Simulation summary

We ran r2SCAN+rVV10 on monoclinic Ba₂Ag₂HfSe₅ (barium silver hafnium selenide) [C2/m] and found that its highest phonon frequency is 212 cm-1, its highest longitudinal phonon frequency at gamma is 211 cm-1, its mean phonon frequency is 109 cm-1, its Debye temperature of the mean phonon frequency is 210 K, its widest phonon gap is 0 cm-1 and its zero point energy is 20.4 meV/atom.
When tetragonal CsRb₂PdF₅ (cesium rubidium palladium fluoride) [P4/mbm] is calculated with r2SCAN, the highest phonon frequency is 564 cm-1, the highest longitudinal phonon frequency at gamma is 564 cm-1, the mean phonon frequency is 181 cm-1, the Debye temperature of the mean phonon frequency is 348 K, the widest phonon gap is 220 cm-1 and the zero point energy is 33.7 meV/atom.
We ran r2SCAN on monoclinic YAl₃O₆ (yttrium aluminum oxide) [C2/c] and found that its highest phonon frequency is 942 cm-1, its highest longitudinal phonon frequency at gamma is 930 cm-1, its mean phonon frequency is 454 cm-1, its Debye temperature of the mean phonon frequency is 871 K, its widest phonon gap is 37 cm-1 and its zero point energy is 84.4 meV/atom.
When tetragonal calcium tungsten oxide is calculated with r2SCAN, the highest phonon frequency is 929 cm-1, the mean phonon frequency is 375 cm-1, the Debye temperature of the mean phonon frequency is 719 K, the widest phonon gap is 325 cm-1, the zero point energy is 69.7 meV/atom and the isochoric specific heat at 298 K is 0.389 J/(g K). Experiment gives it a Debye temperature of 355 K.
When tetragonal La-Cu-Al compound LaCuAl₃ [I4mm] is calculated with r2SCAN, the highest phonon frequency is 336 cm-1, the mean phonon frequency is 202 cm-1, the Debye temperature of the mean phonon frequency is 387 K, the widest phonon gap is 20 cm-1, the zero point energy is 37.5 meV/atom and the isochoric specific heat at 298 K is 0.403 J/(g K).
We ran r2SCAN+U on cubic Y₃Ga₃Cr₂O₁₂ (yttrium gallium chromium oxide) [Ia-3d] and found that its highest phonon frequency is 748 cm-1, its mean phonon frequency is 376 cm-1, its Debye temperature of the mean phonon frequency is 722 K, its widest phonon gap is 0 cm-1, its zero point energy is 70.0 meV/atom and its isochoric specific heat at 298 K is 0.484 J/(g K).
When orthorhombic Y₂FeRuO₇ (yttrium iron ruthenium oxide) [Imma] is calculated with r2SCAN+U (remark: may be too low, without LO-TO splitting), the highest phonon frequency is 763 cm-1.
We ran r2SCAN on tetragonal YRu₂Si₂ (yttrium ruthenium silicide) [I4/mmm] and found that its highest phonon frequency is 400 cm-1, its mean phonon frequency is 242 cm-1, its Debye temperature of the mean phonon frequency is 463 K, its widest phonon gap is 93 cm-1, its zero point energy is 44.9 meV/atom and its isochoric specific heat at 298 K is 0.315 J/(g K).
We ran r2SCAN on tetragonal Pd₈In₂Se (palladium indium selenide) [P4/mmm] and found that its highest phonon frequency is 229 cm-1, its mean phonon frequency is 130 cm-1, its Debye temperature of the mean phonon frequency is 250 K, its widest phonon gap is 0 cm-1, its zero point energy is 24.2 meV/atom and its isochoric specific heat at 298 K is 0.228 J/(g K).
We ran r2SCAN on monoclinic Rb₂(NH₃)₂C₂ [C2/m] and found that its highest phonon frequency is 3320 cm-1, its mean phonon frequency is 1011 cm-1, its Debye temperature of the mean phonon frequency is 1940 K, its widest phonon gap is 1279 cm-1, its zero point energy is 188.1 meV/atom and its isochoric specific heat at 298 K is 0.715 J/(g K).
When rhombohedral chromium aluminum carbide (Cr₂AlC) [R3m] is calculated with r2SCAN, the highest phonon frequency is 705 cm-1, the mean phonon frequency is 358 cm-1, the Debye temperature of the mean phonon frequency is 687 K, the widest phonon gap is 172 cm-1, the zero point energy is 66.6 meV/atom and the isochoric specific heat at 298 K is 0.539 J/(g K). Measurements on Cr2AlC (P63/mmc) find a Debye temperature of 673 K (polycrystal, calorimetric, low-temperature heat capacity).
We ran r2SCAN+rVV10 on tetragonal CsMnAs (cesium manganese arsenide) [P4/nmm] and found that its highest phonon frequency is 230 cm-1, its highest longitudinal phonon frequency at gamma is 230 cm-1, its mean phonon frequency is 124 cm-1, its Debye temperature of the mean phonon frequency is 237 K, its widest phonon gap is 0 cm-1 and its zero point energy is 23.0 meV/atom.
We ran r2SCAN+rVV10 on rhombohedral Ba₃YScS₆ (barium yttrium scandium sulfide) [R-3c] and found that its highest phonon frequency is 345 cm-1, its highest longitudinal phonon frequency at gamma is 345 cm-1, its mean phonon frequency is 175 cm-1, its Debye temperature of the mean phonon frequency is 335 K, its widest phonon gap is 0 cm-1 and its zero point energy is 32.5 meV/atom.
When hexagonal Ti-Sn compound Ti₂Sn [P6₃/mmc] is calculated with r2SCAN (remark: may be too low, without LO-TO splitting), the highest phonon frequency is 284 cm-1.
When monoclinic GdLu₃S₆ (gadolinium lutetium sulfide) [P2₁/m] is calculated with r2SCAN, the highest phonon frequency is 357 cm-1, the highest longitudinal phonon frequency at gamma is 355 cm-1, the mean phonon frequency is 187 cm-1, the Debye temperature of the mean phonon frequency is 358 K, the widest phonon gap is 16 cm-1 and the zero point energy is 34.7 meV/atom.
When Ca3SiO5 [P63mc] is calculated with r2SCAN, the highest phonon frequency is 994 cm-1, the highest longitudinal phonon frequency at gamma is 994 cm-1, the mean phonon frequency is 384 cm-1, the Debye temperature of the mean phonon frequency is 737 K, the widest phonon gap is 235 cm-1 and the zero point energy is 71.5 meV/atom.
We ran r2SCAN+rVV10 on BaHfSe3 [P-1] (remark: may be too low, without LO-TO splitting) and found that its highest phonon frequency is 236 cm-1.
We ran r2SCAN on monoclinic Ag₃InF₇ (silver indium fluoride) [Cm] (remark: has imaginary modes; may be too low, without LO-TO splitting) and found that its highest phonon frequency is 476 cm-1.
We ran r2SCAN on EuCuAs [P63/mmc] and found that its highest phonon frequency is 235 cm-1, its mean phonon frequency is 128 cm-1, its Debye temperature of the mean phonon frequency is 245 K, its widest phonon gap is 22 cm-1, its zero point energy is 23.8 meV/atom and its isochoric specific heat at 298 K is 0.248 J/(g K).
When trigonal YAg₂ScO₄ (yttrium silver scandium oxide) [P-3m1] is calculated with r2SCAN, the highest phonon frequency is 665 cm-1, the highest longitudinal phonon frequency at gamma is 665 cm-1, the mean phonon frequency is 290 cm-1, the Debye temperature of the mean phonon frequency is 555 K, the widest phonon gap is 0 cm-1 and the zero point energy is 53.8 meV/atom.
We ran r2SCAN+rVV10 on FrCmCl4 [P-1] and found that its highest phonon frequency is 266 cm-1, its highest longitudinal phonon frequency at gamma is 266 cm-1, its mean phonon frequency is 126 cm-1, its Debye temperature of the mean phonon frequency is 242 K, its widest phonon gap is 0 cm-1 and its zero point energy is 23.5 meV/atom.
We ran r2SCAN+rVV10 on triclinic Ba1 Cu2 S1 Se3 Si1 [P1] and found that its highest phonon frequency is 518 cm-1, its highest longitudinal phonon frequency at gamma is 518 cm-1, its mean phonon frequency is 168 cm-1, its Debye temperature of the mean phonon frequency is 322 K, its widest phonon gap is 100 cm-1 and its zero point energy is 31.2 meV/atom.
When triclinic K₆Pb₂O₅ (potassium lead oxide) [P-1] is calculated with r2SCAN, the highest phonon frequency is 515 cm-1, the highest longitudinal phonon frequency at gamma is 515 cm-1, the mean phonon frequency is 193 cm-1, the Debye temperature of the mean phonon frequency is 371 K, the widest phonon gap is 15 cm-1 and the zero point energy is 36.0 meV/atom.
We ran r2SCAN on Al7C3N3 [P63mc] and found that its highest phonon frequency is 905 cm-1, its mean phonon frequency is 490 cm-1, its Debye temperature of the mean phonon frequency is 939 K, its widest phonon gap is 0 cm-1, its zero point energy is 91.1 meV/atom and its isochoric specific heat at 298 K is 0.779 J/(g K).
We ran r2SCAN on monoclinic yttrium oxyorthogermanate (Y₂GeO₅) [P2₁/c] and found that its highest phonon frequency is 858 cm-1, its highest longitudinal phonon frequency at gamma is 851 cm-1, its mean phonon frequency is 359 cm-1, its Debye temperature of the mean phonon frequency is 690 K, its widest phonon gap is 108 cm-1 and its zero point energy is 66.8 meV/atom.
We ran r2SCAN on rhombohedral BaCa₂V₂O₈ (barium calcium vanadium oxide) [R-3] and found that its highest phonon frequency is 936 cm-1, its highest longitudinal phonon frequency at gamma is 936 cm-1, its mean phonon frequency is 362 cm-1, its Debye temperature of the mean phonon frequency is 694 K, its widest phonon gap is 316 cm-1 and its zero point energy is 67.3 meV/atom.
We ran r2SCAN on filled skutterudite ThFe₄P₁₂ and found that its highest phonon frequency is 454 cm-1, its highest longitudinal phonon frequency at gamma is 446 cm-1, its mean phonon frequency is 315 cm-1, its Debye temperature of the mean phonon frequency is 604 K, its widest phonon gap is 0 cm-1 and its zero point energy is 58.5 meV/atom.
We ran r2SCAN on orthorhombic Ca₇SnN₆ (calcium tin nitride) [Ibam] and found that its highest phonon frequency is 694 cm-1, its mean phonon frequency is 284 cm-1, its Debye temperature of the mean phonon frequency is 544 K, its widest phonon gap is 99 cm-1, its zero point energy is 52.8 meV/atom and its isochoric specific heat at 298 K is 0.606 J/(g K).
When rhombohedral Pt₂Te₃ (platinum telluride) [R-3m] is calculated with r2SCAN+rVV10, the highest phonon frequency is 180 cm-1, the mean phonon frequency is 126 cm-1, the Debye temperature of the mean phonon frequency is 241 K, the widest phonon gap is 0 cm-1, the zero point energy is 23.4 meV/atom and the isochoric specific heat at 298 K is 0.156 J/(g K).